DFT results

compound	symmetry	measured	method	remark	result
SiO₂	Cc, no. 9	SiO2 (P42/mnm): optical gap = 8.75 eV (single crystal, 290 K, optical absorption threshold)	r2SCAN0	-	computed smallest direct gap 8.496 eV
Li2PrTbO2Se2	P4mm	-	HSE06	4f levels left out	computed band gap 3.5 eV